crystal & space group & system & functional & remark & result & expt. \\
\hline
Al$_3$Co$_2$W$_3$ & P$\bar{6}$2m & - & DFT-HSE06 & without LO-TO splitting & ω$_{max}$(Γ) 357 cm⁻¹ & - \\
Mg$_2$N$_2$Zn & I4/mmm & - & DFT-HSE06 & - & computed lowest direct band-gap energy E$_{dir}$ 1.402 eV & - \\
C$_{12}$H$_{12}$HgN$_6$O$_8$ & P$\bar{1}$ & - & r²SCAN+rVV10 & - & nitrogen 2p occupation number per atom 3.2; N 2p-band center vs. VBM (occupied states) -5.71 eV; hydrogen 1s occupation number per atom 0.6; H 1s-band center vs. VBM (occupied states) -6.43 eV & - \\
C$_2$FeMnSr & I$\bar{4}$m2 & - & DFT-r2SCAN & - & principal component of the electric field gradient at the strontium site -7.43 ×10²¹ V/m²; η of the EFG at Sr 0.00; magnitude of C$_Q$(Sr) 54.8 MHz; Sr NQR frequency ν$_{NQR}$ (highest line) 9.13 MHz; principal component of the electric field gradient at the manganese site 8.64 ×10²¹ V/m²; η of the EFG at Mn 0.00 & - \\
AsSc$_5$Te$_5$ & C2/m & - & r²SCAN+rVV10 & - & principal component of the electric field gradient at the arsenic site 5.63 ×10²¹ V/m²; η of the EFG at As 0.27; magnitude of C$_Q$(As) 42.3 MHz; As NQR frequency ν$_{NQR}$ (highest line) 21.4 MHz & - \\
In4Ga2Se5S & P3m1 & at 6 GPa & GLLB-SC & - & harmonic average of the effective mass of holes over crystal directions 0.239 m_e & - \\
Ca$_2$O$_6$SnZr & R3 & - & DFT-r2SCAN & - & principal component of the electric field gradient at the zirconium site 2.07 ×10²¹ V/m²; η of the EFG at Zr 0.00; magnitude of C$_Q$(Zr) 8.83 MHz; Zr NQR frequency ν$_{NQR}$ (highest line) 2.65 MHz; principal component of the electric field gradient at the tin site 1.65 ×10²¹ V/m²; η of the EFG at Sn 0.00 & - \\
Au$_4$Ba$_3$Mg$_2$Sr$_2$ & P$\bar{3}$m1 & - & r²SCAN+rVV10 & - & magnitude of C$_Q$(Mg) 10.2 MHz; Mg NQR frequency ν$_{NQR}$ (highest line) 3.06 MHz & - \\
C$_{12}$H$_{14}$Cl$_4$N$_2$Pt & P$\bar{1}$ & - & r²SCAN+rVV10 & - & principal component of the electric field gradient at the nitrogen site 1.88 ×10²¹ V/m²; η of the EFG at N 0.50; magnitude of C$_Q$(N) 0.930 MHz; N NQR frequency ν$_{NQR}$ (highest line) 0.814 MHz & - \\
rubidium zinc bromide & I4/mmm & - & GW (G0W0@HSE06) & - & computed lowest direct band-gap energy E$_{dir}$ 5.344 eV & - \\
(1 1 0) zircon-type thulium orthovanadate surface & - & 5.0 Å film & GAM & - & maximum spin magnetic moment on a single atom 1.587 Bohr magnetons & - \\
NbVW$_6$ & Cmmm & - & DFT-r2SCAN & - & C$_{44}$ 152 GPa; C$_{55}$ 112 GPa; C$_{66}$ 115 GPa & - \\
C$_7$H$_6$CuMo$_2$N$_4$O$_7$ & P$\bar{1}$ & - & DFT-HSE06 & - & computed minimum direct energy gap 3.20 eV & - \\
BaS$_5$SrY$_2$ & Cmcm & - & DFT-r2SCAN & - & computed band gap E$_g$ 2.05 eV & - \\
MnSc2Se2S2 & Cm & - & DFT-r2SCAN & - & lattice vibrational free energy at 50 K 34 meV per atom; lattice vibrational free energy at 100 K 31 meV per atom; lattice vibrational free energy at 200 K 14 meV per atom; lattice vibrational free energy at 298 K -13 meV per atom; lattice vibrational free energy at 600 K -139 meV per atom; lattice vibrational free energy at 1000 K -365 meV per atom & - \\
Ag$_2$Br$_2$Cl & C2/m & - & r²SCAN+rVV10 & - & shear elastic modulus 10.7 GPa; elastic modulus 28.8 GPa; Poisson ratio 0.34; density 5.46 g/cm3; B 26.1 GPa; universal anisotropy index A^U 2.0 & - \\
dolomite-type barium titanium borate & - & Si atom occupying a B lattice site (SiB), in the growth that favours it most & r²SCAN with HSE06 band edges & further charges may be stable; The perfect crystal gains by a distortion that a defect or a carrier set off in another calculation, so it is probably unstable at 0 K, and these numbers are for the undistorted form & E$_{form}$ at the VBM (q = +1) -2.03 eV; E$_{form}$ at the VBM (q = 0) 1.22 eV; E$_{form}$ at the VBM (q = -1) 6.29 eV & - \\
potassium triiodomercurate(II) & Pna2$_1$ & - & r²SCAN+rVV10 & - & average volume per atom 40.6 Å³ per atom & volume = 46.80 Å³/atom (diffraction) \\
Ag$_3$Nb & P4/nmm & -1% uniaxial strain along [001] & PET-OMat-S (machine-learned potential) & - & strain energy 0.411 meV per atom; σ (uniaxial, tension positive) -0.724 GPa & - \\
IrSiV$_6$ & Pm$\bar{3}$ & - & DFT-r2SCAN & - & principal component of the electric field gradient at the vanadium site -2.81 ×10²¹ V/m²; η of the EFG at V 0.34; magnitude of C$_Q$(V) 3.53 MHz; V NQR frequency ν$_{NQR}$ (highest line) 0.747 MHz; principal component of the electric field gradient at the iridium site 0.00 ×10²¹ V/m²; principal component of the electric field gradient at the silicon site 0.00 ×10²¹ V/m² & - \\
Cu$_3$Ge$_4$Na$_2$O$_{12}$ & P$\bar{1}$ & - & DFT-r2SCAN & - & shear elastic modulus 37.1 GPa; elastic modulus 93.3 GPa; Poisson ratio 0.26; density 4.65 g/cm3; B 51.8 GPa; universal anisotropy index A^U 1.9 & - \\
nevskite (bismuth monoselenide) & - & - & r²SCAN+rVV10 & without LO-TO splitting & ω$_{max}$(Γ) 175 cm⁻¹ & highest zone-centre phonon = 156 cm⁻¹ (single crystal, Raman at room temperature) \\
F$_8$O$_5$Sb$_6$ & P1 & - & r²SCAN+rVV10 and r²SCAN & signs depend on the cell's orientation & piezoelectric stress coefficient e$_{31}$ -0.45 C m⁻²; piezoelectric stress coefficient e$_{32}$ -0.21 C m⁻²; piezoelectric stress coefficient e$_{33}$ -1.01 C m⁻²; piezoelectric stress coefficient e$_{34}$ -0.26 C m⁻²; piezoelectric stress coefficient e$_{35}$ -0.17 C m⁻²; piezoelectric stress coefficient e$_{36}$ 0.09 C m⁻² & - \\
MnO$_6$Sr$_2$Ta & P2$_1$/c & - & r²SCAN+U & - & C$_{44}$ 87.5 GPa; C$_{55}$ 88.7 GPa; C$_{66}$ 76.6 GPa; C$_{15}$ -16.4 GPa; C$_{25}$ -1.2 GPa; C$_{35}$ 3.4 GPa & - \\
AgGeSc & P$\bar{6}$2m & - & DFT-r2SCAN & - & Sc 3d partial density of states at the Fermi level per eV per Sc atom 0.33; Ag 4d partial density of states at the Fermi level per eV per Ag atom 0.016; Ge 4s partial density of states at the Fermi level per eV per Ge atom 0.002; Ge 4p partial density of states at the Fermi level per eV per Ge atom 0.066 & - \\
monoclinic dysprosium(III) oxide & - & electrons & r²SCAN + SOC & - & (PF/τ)_max (300 K) 4.1 ×10¹⁰ W/(m K² s); (PF/τ)_max (600 K) 12 ×10¹⁰ W/(m K² s); (PF/τ)_max (900 K) 20 ×10¹⁰ W/(m K² s) & - \\
CH$_7$P$_7$O$_4$ & Pc & +1% biaxial strain in the (100) plane & r²SCAN+D3(BJ)-ATM & - & electron effective mass 2.46 m_e & - \\
Sr3BiAs & Pmmn & electrons & r²SCAN + SOC & The undoped crystal's own electrons and holes change the coefficient by 10 μV/K or more up to 10¹⁸ per cm³ at 900 K, and the second set's often at heavier doping and lower temperature too. Those values hang on the gap, and on giving electrons and holes the same relaxation time. r2SCAN usually makes a gap too narrow. HSE06 gives these bands a gap of 0.89 eV & 600 K Seebeck coefficient when doped to 1e+18 carriers per cubic centimeter -599 uV/K; 600 K Seebeck coefficient when doped to 1e+19 carriers per cubic centimeter -406 uV/K; 600 K Seebeck coefficient when doped to 1e+20 carriers per cubic centimeter -241 uV/K; 600 K Seebeck coefficient when doped to 1e+21 carriers per cubic centimeter -124 uV/K & - \\
EuAuIn2 & Cmcm & (001) surface, ending in In over In & DFT-r2SCAN & - & work function Φ 4.16 eV & - \\
FeMg$_2$Rh$_4$Sn & P4/mmm & - & DFT-r2SCAN & - & mean atoms-in-molecules (AIM) basin volume for Mg 5.0 Å³; mean atoms-in-molecules (AIM) basin volume for Fe 11.4 Å³; mean atoms-in-molecules (AIM) basin volume for Rh 20.0 Å³; mean atoms-in-molecules (AIM) basin volume for Sn 16.2 Å³ & - \\
C$_4$NbZr$_3$ & R$\bar{3}$m & - & DFT-r2SCAN & - & charge-current spin polarization P$_j$ (majority spin positive) 0.00 %; ħω_p (minimum over directions) 3.84 eV; maximum plasma frequency over all directions 4.21 eV; bulk resistivity times mean free path, ρ$_{0λ}$ 17.2 10⁻¹⁶ Ω m²; resistivity times electron mean free path along the axis where the product is smallest 16.3 10⁻¹⁶ Ω m²; ρλ along the worst axis 19.3 10⁻¹⁶ Ω m² & - \\
GeInO$_6$Sb & P4$_2$nm & - & r²SCAN shifted to the HSE06 gap & - & computed excess of the optical onset over the energy gap 0.80 eV; absorption threshold for vertical transitions at α = 10 μm⁻¹ 4.80 eV; direct contribution to the absorption coefficient at 589 nm 0.00 per μm; ideal solar cell efficiency η (thickness L = 0.5 μm, direct absorption) 1.4 % & - \\